r2SCAN+D4 gives the beta-cristobalite SiO2 (1 1 0) surface [No. 122] (5.3-Å-thick slab) an E_vac − E_CBM of 2.9 eV. Experiment gives SiO2 (amorphous) a surface electron affinity of 0.9 eV (300 K, approximate).

PBE+D3(BJ) gives the (11-20) surface of LiBSe2 [P3m1] (5.3 Å film) an E_vac − E_CBM of 4.0 eV.

DFT (LDA) gives the Al6As4SbP (0 1 0) surface [No. 8] (18.4-Å-thick slab) an E_vac − E_CBM of 4.5 eV.

DFT (r2SCAN) gives a sheet of Sb4Se3Te3 [P2/m] (1 layer) an E_vac − E_CBM of 4.7 eV.

DFT (PBE) predicts that the BaZnAsF (1 0 0) surface [No. 129] (6.3-Å-thick slab) has an E_vac − E_CBM of 2.8 eV.

r2SCAN+rVV10 predicts that an ultrathin sheet of GeSe (+3% in-plane biaxial strain) has an E_vac − E_CBM of 3.6 eV.

RPBE gives the YAlO3 (11-20) surface [No. 167] (5.3-Å-thick slab) an E_vac − E_CBM of 1.9 eV.

DFT (PBE) gives a sheet of 2H-MoTe2 [P63/mmc] (3 layers) an E_vac − E_CBM of 3.9 eV. When MoTe2 (P63/mmc) is measured, the surface electron affinity is 4.14 eV (film, 5.6 nm, UPS valence edge combined with the Tauc gap).